Crystal; Space group; System; Functional; Remark; Result; experimental value
CsRbC2N2; Pc; superlattice with 2/2 periodicity; HSE; -; "calculated density 3.058 g cm⁻³; average nearest-neighbor distance 1.830 Å; a-axis length 4.196 Å; cell length b 11.51 Å; c-axis lattice parameter 6.097 Å; β (conventional cell) 94.25 degrees"; -
Mn-Ru compound MnRu; Pm-3m; (111) face, terminated by a half layer of Ru over Mn; r²SCAN; -; vertical relaxation of surface ruthenium (negative towards the centre of the slab) -0.38 Å; -
Ca-Pd-Sn compound CaPd9Sn2; P4/mmm; -; r²SCAN; -; "closest Pd–Sn contact distance 2.78 Å; closest Pd–Pd contact distance 2.80 Å; closest Ca–Pd contact distance 2.86 Å"; -
Sc-Ni-Ga compound ScNi3Ga2; P6_3/mmc; -; r²SCAN; -; "critical temperature for superconductivity with Coulomb parameter μ* = 0.10 0.00 K; critical temperature for superconductivity with Coulomb parameter μ* = 0.16 0.00 K"; -
yttrium palladium tungsten oxide Y11PdW12O48; Pm; -; r²SCAN+U; the magnetic order is undecided; "largest site-resolved magnetic moment 1.24 μ_B; μ_0M_s 0.11 T"; -
Ti6Ir5Ge; C2/m; -; r²SCAN; -; heat of formation -0.86 eV per atom; -
dysprosium cobalt boride DyCo12B6; R-3m; -; r²SCAN; -; "total magnetization excluding 4f moments 9.56 μB per formula unit; magnetisation excluding the 4f contribution 0.60 T; P(EF) in % without 4f magnetic moments -30"; -
Ag2MnAlTe4; I-4; -; r²SCAN+rVV10; -; "log-log slope of magnetic moment versus volume 0.50; modulus of hydrostatic compression 47.5 GPa"; -
HfTiS4; P2/m; holes; r²SCAN+SOC; The undoped crystal's own electrons and holes change the coefficient by 10 μV/K or more up to 10¹⁹ per cm³ at 600 K and up to 10¹⁹ at 900 K, and the second set's often at heavier doping and lower temperature too. Those values hang on the gap, and on giving electrons and holes the same relaxation time. r2SCAN usually makes a gap too narrow. HSE06 gives these bands a gap of 1.08 eV; "S at carrier concentration 1e+18 cm⁻³ and T = 900 K 99 μV K⁻¹; S at carrier concentration 1e+19 cm⁻³ and T = 900 K 227 μV K⁻¹; S at carrier concentration 1e+20 cm⁻³ and T = 900 K 302 μV K⁻¹; S at carrier concentration 1e+21 cm⁻³ and T = 900 K 132 μV K⁻¹"; -
polar orthorhombic HfO2; Pca2_1; uniaxial strain ε = -0.5% along [100]; GGA-PBEsol; -; "softest optical mode frequency at q = 0 (negative if unstable) 120.3 cm^-1; mean κ_lat (T = 300 K) 11.99 W/(m·K); directionally averaged lattice thermal conductivity at room temperature without isotope scattering 12.03 W/(m·K)"; unstrained HfO2 (monoclinic, P21/c): thermal conductivity 1.67 W/(m K) (311 K)
P63/mmc BN(0001) on F-43m AlP(110); -; -; r²SCAN+rVV10; -; "interfacial work of separation 0.26 J/m^2; shortest film–substrate distance 3.40 Å; interfacial dipole shift -0.25 eV"; -
SrPdSn3; I4mm; dilute Te solute; r²SCAN; it replaces Sn; "heat of solution ΔH_sol at the solubility limit 1.85 eV; solute-induced volume change 7.3 Å³ per solute atom"; -
calcium platinum copper germanide Ca2PtCu4Ge3; P-4m2; -; r²SCAN; -; "ħω_p 4.99 eV; rms band velocity at the Fermi level 6.73 ×10⁵ m/s; bulk resistivity × electron mean free path 14.0 ×10⁻¹⁶ Ω m²; minimum plasma frequency 2.20 eV; max. plasma freq. 5.91 eV; figure of merit ρλ along the optimal transport axis 10.1 ×10⁻¹⁶ Ω m²"; -
zinc telluride ZnTe; -; -; r²SCAN+D3; -; "vL 3.88 km s⁻¹; speed of sound (shear) 2.12 km s⁻¹; Debye temperature 229 K"; longitudinal speed of sound 3.8 km/s (298 K), Debye temperature 220 K (from elastic constants, from measured elastic constants)
Tl3Fe2PaO6; P-3m1; -; r²SCAN+U; -; average electron effective mass 1.10 m₀; -
Cu3MnSe2S2; C2; at 300 K; r²SCAN; -; "median mean free path of heat carriers 55 nm; median group velocity of heat-carrying phonons 2.0 km s⁻¹; thermal-conductivity-weighted median phonon lifetime 25 ps"; -
PtGeO3; Pnma; -; r²SCAN; -; heat of formation -1.04 eV per atom; -
Fe-Co-Pd-Be compound FeCoPd14Be16; Fm-3m; -; r²SCAN; -; "calculated density 8.43 g cm⁻³; energy above the lowest-energy combination of other phases 17 meV/atom; E_coh 4.51 eV per atom; electronic density of states at the Fermi level N(EF) 0.17 per eV per atom"; -
TaIr; -; (101) film, about 11 Å thick ({210} on the underlying cubic axes); LDA+SOC; -; DOS within ~0.2 eV of EF 0.886 states/eV per atom; -
titanium indium antimonide Ti5InSb2; I4/mcm; -; r²SCAN; -; DOS at the Fermi level 0.69 per eV per atom; -
Pu2I3F; C2/m; -; r²SCAN+rVV10; -; computed band gap 0.06 eV; -
Sr4CaMn2O6S2; P-4m2; -; r²SCAN; -; "main component Vzz of the EFG tensor at Ca -3.36 ×10²¹ V/m²; EFG asymmetry parameter η at the Ca site 0.00; modulus of the calcium nuclear quadrupole coupling e²Qq/h 3.31 MHz; position of the highest-frequency peak in the calcium NQR spectrum 0.710 MHz; main component Vzz of the EFG tensor at Mn -3.28 ×10²¹ V/m²; EFG asymmetry parameter η at the Mn site 0.02"; -
Ca4SiN4; P2_1/c; silicon self-interstitial; HSE; further charges may be stable; "trap level Et − Ev (+/-) 1.92 eV; trap depth Ec − Et (+/-) 0.54 eV; trap level Et − Ev (-/2-) 2.46 eV; trap depth Ec − Et (-/2-) 0.00 eV"; -
potassium copper telluride K2Cu2Te5; Cmcm; -; r²SCAN+rVV10; -; "electron occupation of the 3p subshell per potassium atom 6.0; centre of gravity of the occupied K 3p states with respect to the Fermi energy -14.33 eV; electron occupation of the 3d subshell per copper atom 9.8; centre of gravity of the occupied Cu 3d states with respect to the Fermi energy -2.45 eV; electron occupation of the 5s subshell per tellurium atom 1.8; centre of gravity of the occupied Te 5s states with respect to the Fermi energy -11.28 eV"; -
Sc-Pd-Ga compound Sc4Pd2Ga5; P2/m; -; r²SCAN; -; "main component Vzz of the EFG tensor at Pd 12.8 ×10²¹ V/m²; EFG asymmetry parameter η at the Pd site 0.11; modulus of the palladium nuclear quadrupole coupling e²Qq/h 204 MHz; position of the highest-frequency peak in the palladium NQR spectrum 60.9 MHz"; -
LuMoO4; C2/c; at 600 K; r²SCAN+U; -; "lattice heat conductivity 3.2 W/(m·K); lattice contribution to thermal conductivity in the isotopically pure limit 3.2 W/(m·K); κL at 100 nm grain size 2.6 W/(m·K); phonon thermal diffusivity Dph 0.98 mm²/s; volumetric heat capacity at constant volume 3.26 MJ/(m³ K); heat-capacity-weighted relative anharmonic linewidth (% of phonon frequency) 4.3"; -
BaSrCaFeO6; F-43m; -; PBEsol+DMFT; -; "maximum long-time d-shell magnetic moment in the paramagnetic phase 2.649 μ_B; max. d-shell μ_inst 2.958 μ_B"; -
lead titanium oxide PbTi2O6; C2/m; (010) face, terminated by PbTi2O6 over PbTi2O6; r²SCAN; -; computed surface gap 0.85 eV; -
KNa4GeAs3; Pnma; -; r²SCAN+rVV10; -; "closest Ge–As contact distance 2.33 Å; closest Na–As contact distance 2.91 Å; closest K–As contact distance 3.34 Å"; -
NaBrF4; I4/mcm; -; r²SCAN; -; "dE_g/dP 6.6 meV/GPa; computed band-gap deformation potential dE_g/d ln V -0.22 eV; computed slope of the minimum direct gap vs. ln(V/V0) -0.22 eV; modulus of hydrostatic compression 33.7 GPa"; -
ordered Sn0.6Si0.4; Imma; neutral silicon monovacancy (site 2 of 2), in the tin-rich limit, using a cell of 30 atoms; r²SCAN+rVV10; -; energy of formation 2.32 eV; -
Ce-Pd-Al compound CePd2Al8; C2/m; -; r²SCAN; -; ρλ along the worst axis 35.4 ×10⁻¹⁶ Ω m²; -